DFT results

With r2SCAN, we obtain for La₂Pd₃P₄ (space group P4̄m2, no. 115) a bulk elastic modulus of 117 GPa.
Calculations on Zr₂TaAlB₈ (space group P6/mmm, no. 191) with r2SCAN yield a bulk elastic modulus of 239 GPa.
Calculations on Hf4ZnPN2 (space group P-6m2) with r2SCAN yield a bulk elastic modulus of 171 GPa.
Calculations on ScHfInAl (space group P4mm, no. 99) with r2SCAN yield a bulk elastic modulus of 92 GPa.
Calculations on MnAg₂Au₆ (space group C2/m, no. 12) with r2SCAN yield a bulk elastic modulus of 135 GPa.
With r2SCAN, we obtain for La₇ScTi₈Sb₈O₄₈ (space group P312, no. 149) a bulk elastic modulus of 109 GPa.
Calculations on akermanite dicalcium magnesium disilicate with HSE06+D3 yield a bulk elastic modulus of 101 GPa. When it is measured, the bulk modulus is 93.5 GPa (powder, synchrotron X-ray diffraction).
With r2SCAN, we obtain for YNiGaAl₃ (space group Cmcm, no. 63) a bulk elastic modulus of 98 GPa.
With PBEsol, we obtain for Zr₃TiIn₂C₂ (space group P3m1, no. 156) a bulk elastic modulus of 130 GPa.
With PET-OMAD-S (machine-learned potential), we obtain for CdCN₂ (cadmium carbodiimide) (space group C2/m, no. 12) a bulk elastic modulus of 92 GPa.
Calculations on KFe₂P₄ (space group I4/mmm, no. 139) with r2SCAN yield a bulk elastic modulus of 92 GPa.
With r2SCAN+rVV10, we obtain for SrIn₂P₂ (space group P2₁/m, no. 11) a bulk elastic modulus of 49 GPa.
With PBE+D3, we obtain for tistarite (dititanium trioxide) a bulk elastic modulus of 224 GPa. Experimentally, Ti2O3 (R-3c) has a bulk modulus of 207.6 GPa (adiabatic).
With r2SCAN, we obtain for MnRh₂Ga₃ (space group P4/mmm, no. 123) a bulk elastic modulus of 151 GPa.
With r2SCAN, we obtain for SrPdZn2 (space group R3m) a bulk elastic modulus of 55 GPa.
With r2SCAN, we obtain for PtTe₂ (platinum ditelluride) (space group Pa3̄, no. 205) a bulk elastic modulus of 100 GPa.